Computed values

orthorhombic perovskite BaTiO3 | r²SCAN | volume per atom 13.0 Å3/atom; vs experiment: volume = 12.87 Å³/atom (diffraction)
orthorhombic La2Cu3Ga (space group Fmmm, orthorhombic) | r²SCAN | first-neighbor distance r(Cu–Ga) 2.48 Å | first-neighbor distance r(Cu–Cu) 2.50 Å | first-neighbor distance r(La–Cu) 3.14 Å
orthorhombic Sc4Sb3Se (space group Cmmm, orthorhombic) | r²SCAN | B0 73 GPa
monoclinic CoPd2F9 (space group C2, monoclinic) | r²SCAN+U | zz component of the Co electric-field-gradient tensor in its principal axis system -8.09 ×10²¹ V/m² | Co quadrupolar asymmetry parameter ηQ 0.11 | absolute value of eQV_zz/h at the cobalt nucleus 82.1 MHz | position of the highest-frequency peak in the cobalt NQR spectrum 17.6 MHz
orthorhombic NbCrFe (space group Amm2, orthorhombic) | r²SCAN | average Nb Bader charge 0.77 e | average Cr Bader charge -0.19 e | average Fe Bader charge -0.59 e
monoclinic Li3Fe2Cl8 (space group C2/m, monoclinic) | r²SCAN | average spin moment ms per Fe site including the moments it induces 4.49 μB
HfZrO4 (space group Pc, monoclinic), tantalum-aluminum pair (Ta_Hf–Al_Zr), ordered alloy | PBE0 (remark: the host may rearrange around Al_Zr–Ta_Hf(+2)) | (+/2+) level relative to the valence band maximum 0.80 eV
rhombohedral CoCrO4H2 (space group R-3m, rhombohedral) | r²SCAN+U | mass per unit volume 4.58 g/cm3 | E_hull (compound itself excluded from the hull) 24 meV atom⁻¹